HfNi₂Si₂ (I4/mmm, no. 139) (at 5 gigapascals) was studied in PBEsol+DMFT, where its Sommerfeld parameter γ equals 5.660 mJ/(mol K²). CaZnF4 (I41/a) was studied in DFT (r2SCAN), where its heat capacity C_v at 50 K equals 26.4 J/(mol K), its heat capacity C_v at 100 K equals 65.4 J/(mol K), its heat capacity C_v at 200 K equals 111.0 J/(mol K), its heat capacity C_v at 298 K equals 129.0 J/(mol K), its heat capacity C_v at 600 K equals 144.0 J/(mol K) and its heat capacity C_v at 1000 K equals 147.6 J/(mol K). A (10-11) film of SnV (slab thickness of about 8 Å) was studied in PBEsol+DMFT, where its Sommerfeld parameter γ equals 5.792 mJ/(mol K²). Measurements on NiPt (P4/mmm) find a formation enthalpy of -19 kJ/mol (298 K, calorimetry). Measurements on Pt0.5Ni0.5 (alloy, disordered fcc, Fm-3m) find a Sommerfeld coefficient of 12.81 mJ/(mol K²) (polycrystal, disordered, low-temperature specific heat). NiPt (Cmm2, no. 35) was studied in DFT (r2SCAN), where its ΔE_hull equals 56 meV atom⁻¹, its cohesive energy of the solid equals 5.24 eV atom⁻¹, its total DOS at the Fermi energy equals 0.95 per eV per atom, its unenhanced Sommerfeld coefficient γ equals 4.50 mJ/(mol K²), its theoretical density equals 15.87 g/cc and its SOC-corrected formation energy equals -0.068 eV atom⁻¹. Within DFT (r2SCAN), GaMg₆Sn (Amm2, no. 38) is found to have a ΔE_hull of 111 meV atom⁻¹, a cohesive energy of the solid of 2.09 eV atom⁻¹, a total DOS at the Fermi energy of 0.35 per eV per atom, an unenhanced Sommerfeld coefficient γ of 6.72 mJ/(mol K²), a theoretical density of 3.21 g/cc and a SOC-corrected formation energy of -0.048 eV atom⁻¹. Within DFT (r2SCAN), TaNb2Pd (Cmmm) is found to have a ΔE_hull of 27 meV atom⁻¹, a cohesive energy of the solid of 6.41 eV atom⁻¹, a total DOS at the Fermi energy of 0.81 per eV per atom, an unenhanced Sommerfeld coefficient γ of 7.64 mJ/(mol K²), a theoretical density of 11.48 g/cc and a SOC-corrected formation energy of -0.177 eV atom⁻¹. a Co₆Ru(101̄1) slab (R3̄, no. 148) (slab thickness = 8.3 Å) was studied in PBEsol+DMFT, where its Sommerfeld parameter γ equals 128.94 mJ/(mol K²). Within DFT (r2SCAN), GeHf₅Sn₃ (P6₃/mcm, no. 193) is found to have a ΔE_hull of 0.0 meV atom⁻¹, a cohesive energy of the solid of 5.63 eV atom⁻¹, a total DOS at the Fermi energy of 0.41 per eV per atom, an unenhanced Sommerfeld coefficient γ of 8.64 mJ/(mol K²), a theoretical density of 11.78 g/cc and a SOC-corrected formation energy of -0.583 eV atom⁻¹. Within r2SCAN+U, harmonic, at constant volume, O₁₁V₂W₂ (P1̄, no. 2) is found to have a phonon heat capacity at 298 K in the harmonic approximation (r2SCAN+U) of 272 J/(mol K). Within r2SCAN+U, huanghoite-(Ce) (BaC₂CeFO₆) is found to have a heat capacity C_v at 50 K of 50 J/(mol K), a heat capacity C_v at 100 K of 107 J/(mol K), a heat capacity C_v at 200 K of 158 J/(mol K), a heat capacity C_v at 298 K of 185 J/(mol K), a heat capacity C_v at 600 K of 232 J/(mol K) and a heat capacity C_v at 1000 K of 255 J/(mol K). Within r2SCAN, harmonic, at constant volume, GeV₇ (Pm3̄, no. 200) is found to have a r2SCAN harmonic phonon heat capacity at 298 K of 180.8 J/(mol K). Experiment gives Cu0.5LaTe2 (alloy, orthorhombic, Pbcm) a density of 6.84 g/cm³ (X-ray density). CuLa₂Te₄ (P2₁/m, no. 11) was studied in r2SCAN+rVV10, where its ΔE_hull equals 34 meV atom⁻¹, its cohesive energy of the solid equals 4.60 eV atom⁻¹, its total DOS at the Fermi energy equals 0.11 per eV per atom, its unenhanced Sommerfeld coefficient γ equals 1.89 mJ/(mol K²), its theoretical density equals 6.71 g/cc and its SOC-corrected formation energy equals -1.367 eV atom⁻¹. Within PBEsol+DMFT, FeHf₄Zn (P4/mmm, no. 123) is found to have a Sommerfeld parameter γ of 9.588 mJ/(mol K²). Within DFT (r2SCAN), CuGa₃P₂Se₂ (P4̄m2, no. 115) is found to have a S_vib(50 K) of 26.4 J/(mol K), a S_vib(100 K) of 80.8 J/(mol K), a S_vib(200 K) of 176.8 J/(mol K), a S_vib(298 K) of 246.4 J/(mol K), a S_vib(600 K) of 378.4 J/(mol K) and a S_vib(1000 K) of 479.2 J/(mol K). Within PBEsol+DMFT, Ta15Ru (Pm-3m) is found to have a Sommerfeld parameter γ of 45.62 mJ/(mol K²). VW2Mo2 (C2/m) was studied in DFT (r2SCAN), where its ΔE_hull equals 19 meV atom⁻¹, its cohesive energy of the solid equals 6.45 eV atom⁻¹, its total DOS at the Fermi energy equals 0.43 per eV per atom, its unenhanced Sommerfeld coefficient γ equals 5.10 mJ/(mol K²), its theoretical density equals 13.28 g/cc and its SOC-corrected formation energy equals -0.067 eV atom⁻¹. Within DFT (r2SCAN), LiNb₃O₈ (lithium triniobate) (P2₁/c, no. 14) is found to have a S_vib(50 K) of 11 J/(mol K), a S_vib(100 K) of 46 J/(mol K), a S_vib(200 K) of 136 J/(mol K), a S_vib(298 K) of 216 J/(mol K), a S_vib(600 K) of 392 J/(mol K) and a S_vib(1000 K) of 538 J/(mol K). CrRuV (P4/nmm, no. 129) was studied in DFT (r2SCAN), where its ΔE_hull equals 98 meV atom⁻¹, its cohesive energy of the solid equals 4.94 eV atom⁻¹, its total DOS at the Fermi energy equals 0.54 per eV per atom, its unenhanced Sommerfeld coefficient γ equals 3.84 mJ/(mol K²) and its theoretical density equals 8.57 g/cc. Within r2SCAN+U, CoCrV4O12 (P1) is found to have a S_vib(50 K) of 27 J/(mol K), a S_vib(100 K) of 90 J/(mol K), a S_vib(200 K) of 230 J/(mol K), a S_vib(298 K) of 347 J/(mol K), a S_vib(600 K) of 607 J/(mol K) and a S_vib(1000 K) of 823 J/(mol K). TiSb2 (I4/mcm) was studied in DFT (r2SCAN), where its S_vib(50 K) equals 11.4 J/(mol K), its S_vib(100 K) equals 37.5 J/(mol K), its S_vib(200 K) equals 78.9 J/(mol K), its S_vib(298 K) equals 106.8 J/(mol K), its S_vib(600 K) equals 157.5 J/(mol K) and its S_vib(1000 K) equals 195.3 J/(mol K). Ag₃Ni₂ (R3̄m, no. 166) (lattice fixed to that of Pt₂Ag₃) was studied in PBEsol+DMFT, where its Sommerfeld parameter γ equals 46.365 mJ/(mol K²). Within DFT (r2SCAN), AmO₆PdSr₂ (P2₁/c, no. 14) is found to have a ΔE_hull of 12 meV atom⁻¹, a cohesive energy of the solid of 5.07 eV atom⁻¹, a total DOS at the Fermi energy of 0.04 per eV per atom, an unenhanced Sommerfeld coefficient γ of 0.9 mJ/(mol K²), a theoretical density of 7.47 g/cc and a SOC-corrected formation energy of -2.416 eV atom⁻¹. SrLu₂O₄ (strontium lutetium oxide) (Pnma, no. 62) was studied in r2SCAN, quasi-harmonic to first order, at constant pressure, with the electrons' part, if any, where its r2SCAN-calculated heat capacity Cp at 300 K equals 148.4 J/(mol K). Within DFT (r2SCAN), NiPY (P6₃/mmc, no. 194) is found to have a heat capacity C_v at 50 K of 14.7 J/(mol K), a heat capacity C_v at 100 K of 40.2 J/(mol K), a heat capacity C_v at 200 K of 61.5 J/(mol K), a heat capacity C_v at 298 K of 68.1 J/(mol K), a heat capacity C_v at 600 K of 73.2 J/(mol K) and a heat capacity C_v at 1000 K of 74.1 J/(mol K). PtSnZr (F4̄3m, no. 216) was studied in DFT (r2SCAN), where its minimum optical phonon frequency ω_min at the Γ point (imaginary modes negative) equals 165.7 1/cm, its mean linear expansion coefficient α at 300 K equals 6.916 ppm/°C, its overall Grueneisen parameter (T = 300 K) equals 1.671, its C_p at 300 K equals 72.12 J/(mol K) and its entropy at 298.15 K equals 105.27 J/(mol K). Within PBEsol+DMFT, BeCuSe₂ (I4̄2d, no. 122) (uniaxial strain ∥ [110]: +0.5%) is found to have a Sommerfeld parameter γ of 7.508 mJ/(mol K²). Mg₂Si₁₀Sr₁₁ (C2/m, no. 12) was studied in DFT (r2SCAN), where its ΔE_hull equals 6 meV atom⁻¹, its cohesive energy of the solid equals 3.55 eV atom⁻¹, its total DOS at the Fermi energy equals 0.14 per eV per atom, its unenhanced Sommerfeld coefficient γ equals 7.8 mJ/(mol K²) and its theoretical density equals 3.33 g/cc. LaMgPdSi₂ (I4̄m2, no. 119) was studied in DFT (r2SCAN), where its ΔE_hull equals 0.0 meV atom⁻¹, its cohesive energy of the solid equals 4.61 eV atom⁻¹, its total DOS at the Fermi energy equals 0.25 per eV per atom, its unenhanced Sommerfeld coefficient γ equals 3.00 mJ/(mol K²) and its theoretical density equals 5.60 g/cc. a BiRu₂Sc(1 1 0) slab (Fm3̄m, no. 225) (slab thickness = 6.8 Å) was studied in PBEsol+DMFT, where its Sommerfeld parameter γ equals 12.196 mJ/(mol K²). ZrTiZn4 (F-43m) was studied in PBEsol+DMFT, where its Sommerfeld parameter γ equals 37.926 mJ/(mol K²). Within r2SCAN+rVV10, Sr6ZnN (C2/m) is found to have a ΔE_hull of 71 meV atom⁻¹, a cohesive energy of the solid of 2.51 eV atom⁻¹, a total DOS at the Fermi energy of 0.64 per eV per atom, an unenhanced Sommerfeld coefficient γ of 12.16 mJ/(mol K²) and a theoretical density of 3.19 g/cc. Tb4MgIr (F-43m) was studied in DFT (r2SCAN) (remark: 4f levels left out), where its ΔE_hull equals 0.0 meV atom⁻¹, its total DOS at the Fermi energy equals 0.77 per eV per atom, its unenhanced Sommerfeld coefficient γ equals 10.92 mJ/(mol K²), its theoretical density equals 8.73 g/cc and its SOC-corrected formation energy equals -0.485 eV atom⁻¹.